{"compound": "Ta2Mo3", "space_group": "I4/mmm, #139", "system": "spin-orbit: if heavy", "method": "the Boltzmann equation for a metal (on r2SCAN's electron-phonon coupling, with PBEsol's spin-orbit correction)", "phonon-limited resistivity at 300 K [μΩ cm]": 6.05, "phonon-limited resistivity at 300 K along the best direction in r2SCAN, with any correction for spin-orbit coupling [μΩ cm]": 5.37, "ratio of the highest to the lowest resistivity by direction in r2SCAN, with any correction for spin-orbit coupling": 1.51, "mean free path of electrons at 300 K in r2SCAN, with any correction for spin-orbit coupling [nm]": 15.6, "Drude lifetime of the electrons at 300 K in r2SCAN, with any correction for spin-orbit coupling [fs]": 17.3, "resistivity at 300 K of a square wire 8 nm wide in r2SCAN, with any correction for spin-orbit coupling [μΩ cm]": 15.4, "measured": "Mo0.6Ta0.4 (alloy, Im-3m): resistivity 21.2 μΩ cm (273 K, dc four-probe)"}